| Compound | Space group | Case | experiment | Method | Remark | Result |
|---|---|---|---|---|---|---|
| CaPdAuAg | I-4m2, tetragonal | - | - | PBEsol | without LO-TO splitting | highest optical phonon frequency at Γ 226 cm-1 |
| GdRuO4 | C2/c | - | - | r2SCAN | - | distance to the convex hull 51 meV atom⁻¹; crystal binding energy relative to isolated atoms 5.81 eV atom⁻¹; D_calc 7.27 g/cc |
| Immm cesium peroxide (011)/I-42d copper gallium sulfide (101) | - | - | - | r2SCAN+rVV10 with HSE06 band edges | - | band offset VBM(CsO) − VBM(CuGaS2) 1.45 eV; band offset CBM(CsO) − CBM(CuGaS2) 2.50 eV |
| Nb2AlC MAX phase | P63/mmc, hexagonal | - | a = 3.107, c = 13.888 Å (X-ray diffraction) | PBE | - | unit-cell parameter a 3.119 Å; lattice parameter c 13.940 Å |
| Cs2Bi2MnS5 | Pnma, orthorhombic | - | - | r2SCAN+rVV10 | - | K/G 1.87; longitudinal speed of sound 3.37 km s⁻¹; transverse sound velocity 1.88 km s⁻¹; Debye sound velocity v_D 2.10 km s⁻¹; Θ_D 201 K; minimum lattice thermal conductivity κ_min 0.41 W/(m·K) |
| Tb5Tl3 | P63/mcm | - | - | r2SCAN | - | number of electrons in occupied 5d states per Tb atom 1.9; E_F-referenced center of mass of the occupied Tb 5d partial DOS -1.27 eV; number of electrons in occupied 6s states per Tl atom 1.3; E_F-referenced center of mass of the occupied Tl 6s partial DOS -6.66 eV; number of electrons in occupied 6p states per Tl atom 2.5; E_F-referenced center of mass of the occupied Tl 6p partial DOS -1.29 eV |
| Sc2FeCoGa4 | Pm | - | - | r2SCAN | - | N(E_F) 0.43 per eV per atom |
| B19 MoRh | - | sheared by +4.5% between the [100] and [001] axes | - | HSE06 | - | min. optical phonon freq. at Γ (imag. as negative) 128.1 cm-1 |
| MgHgSe2 (110) surface | I-42d, tetragonal | 4.2 Å thick film | - | HSE06 | - | calculated band gap 2.81 eV |
| Li4(BH4)(NH2)3 | I213 | holes | - | HSE06 + spin-orbit coupling | The holes are so heavy that they may hop rather than move in bands, which the calculation assumes | 600 K Seebeck coefficient when doped to 1e+18 carriers per cubic centimeter 815 uV/K; 600 K Seebeck coefficient when doped to 1e+19 carriers per cubic centimeter 617 uV/K; 600 K Seebeck coefficient when doped to 1e+20 carriers per cubic centimeter 419 uV/K; 600 K Seebeck coefficient when doped to 1e+21 carriers per cubic centimeter 223 uV/K |
| Rb4CuSi2O7 | P-1, triclinic | - | - | r2SCAN+U | - | Cu-site V_zz -4.65 ×10²¹ V/m²; (V_xx − V_yy)/V_zz at the Cu site 0.48; magnitude of e²qQ/h at the Cu site 24.7 MHz; highest-frequency Cu NQR line 12.8 MHz; Si-site V_zz -3.78 ×10²¹ V/m²; (V_xx − V_yy)/V_zz at the Si site 0.53 |
| Ba2RuO2Se2 | C2/m, monoclinic | - | - | r2SCAN | - | maximum spin magnetic moment on a single atom 1.247 Bohr magnetons |
| CaMn(SeO4)2 | I-4m2, tetragonal | 300 K | - | r2SCAN+U | - | a-axis κ_ph within one 100 nm crystallite 1.4 W/(m·K); b-axis lattice thermal conductivity of a single 100 nm grain 1.4 W/(m·K); lattice thermal conductivity along the c axis within a single 100 nm grain 1.8 W/(m·K) |
| ScRhPt2 | P4/mmm, tetragonal | +2% [100] uniaxial strain | - | r2SCAN | without LO-TO splitting | highest optical phonon frequency at Γ 238 cm-1 |
| half-Heusler yttrium platinum antimonide | - | - | - | r2SCAN | - | root-mean-square displacement of Y along one axis at 298 K 0.072 Å; root-mean-square displacement of Pt along one axis at 298 K 0.082 Å; root-mean-square displacement of Sb along one axis at 298 K 0.072 Å |
| Heusler Ru2TaGa | Fm-3m | - | - | r2SCAN | - | formation energy from the elements -0.66 eV atom⁻¹ |
| Sn(IO3)4 (tin(IV) iodate) | P-1, triclinic | interstitial H (H_i) | - | HSE06 | - | (+/-) level relative to the valence band maximum 2.85 eV; (+/-) level's depth below the conduction band minimum 1.36 eV |
| Ga5As2Sb3 | I-4m2, tetragonal | +0.8% [110] uniaxial strain | - | HSE06 | - | calculated minimum direct energy gap 0.727 eV; strain energy per atom 0.350 meV atom⁻¹; uniaxial stress (+ tensile, − compressive) 0.594 GPa |
| Bi25GaO39 | P1, triclinic | O interstitial (O_i), at the chemical potential limit most favorable to the defect | - | r2SCAN with HSE06 band edges | - | formation energy with the Fermi level at midgap 0.55 eV |
| Rb2GdYO4 | P2/m, monoclinic | - | - | r2SCAN+U, at the ground state's structure | - | estimated energy of the trivalent cerium 5d state below the bottom of the conduction band 0.06 eV |
| Th2CP | R-3m, rhombohedral | - | - | r2SCAN | - | N(E_F) 0.41 per eV per atom |
| non-crystalline (Al2O3)0.76(Ta2O5)0.24 | - | - | - | r2SCAN with HSE06's shift | a learned potential made the glass | calculated Tauc band gap 5.127 eV; n (λ = 633 nm) 1.822 |
| Y8NiAu2 | C2/m | - | - | r2SCAN | - | yttrium 4d density of states at the Fermi energy per eV per yttrium atom 0.76; nickel 3d density of states at the Fermi energy per eV per nickel atom 0.38; gold 5d density of states at the Fermi energy per eV per gold atom 0.075 |
| Li2CdSn | Fm-3m, cubic | - | - | r2SCAN | - | mean atoms-in-molecules (AIM) basin volume for Li 3.6 Å³; mean atoms-in-molecules (AIM) basin volume for Cd 28.5 Å³; mean atoms-in-molecules (AIM) basin volume for Sn 38.6 Å³ |
| Ti6NiTe2 | P-62m | - | - | r2SCAN | - | width of the hyperbolic region 0.01 eV; average interband ε₂ between 800 and 2500 nm 42 |
| Ra2ZnPuO6 | Immm, orthorhombic | - | - | r2SCAN+U | - | largest spin magnetic moment in an atom-centered sphere 2.13 Bohr magnetons |
| MgCu3Zn9 | C2/m | - | - | r2SCAN | - | worst-axis ρ_0λ 16.0 ×10⁻¹⁶ Ω m² |
| Mg2ZnTe3 | Cc, monoclinic | - | - | r2SCAN+rVV10 | - | distance to the convex hull 14 meV atom⁻¹; crystal binding energy relative to isolated atoms 2.99 eV atom⁻¹; D_calc 4.35 g/cc; ΔE_f with SOC -0.841 eV atom⁻¹ |
| CsRh2O4 | Pmmn, orthorhombic | - | - | r2SCAN | - | rhodium 4d density of states at the Fermi energy per eV per rhodium atom 1.15; oxygen 2p density of states at the Fermi energy per eV per oxygen atom 0.36 |
| K2HfH6 | P-62m, hexagonal | substitutional Nb on the Hf site (Nb_Hf) | - | DD-RSH-CAM | - | (+/0) level relative to the valence band maximum 4.52 eV; donor ionization energy (+/0) 1.61 eV; acceptor ionization energy (0/-) 4.84 eV; (0/-) level's depth below the conduction band minimum 1.29 eV |
| Li4Ca2MgSi2N6 | C2/m | Mg on Li's site, in the growth that favours it most | - | r2SCAN with HSE06 band edges | further charges may be stable | formation energy with the Fermi level at midgap 0.40 eV |
| CaB2O(OH)6·2H2O | P-1, triclinic | free holes | - | HSE06 + spin-orbit coupling | The holes are so heavy that they may hop rather than move in bands, which the calculation assumes | 300 K Seebeck coefficient when doped to 1e+18 carriers per cubic centimeter 736 uV/K; 300 K Seebeck coefficient when doped to 1e+19 carriers per cubic centimeter 537 uV/K; 300 K Seebeck coefficient when doped to 1e+20 carriers per cubic centimeter 339 uV/K; 300 K Seebeck coefficient when doped to 1e+21 carriers per cubic centimeter 138 uV/K |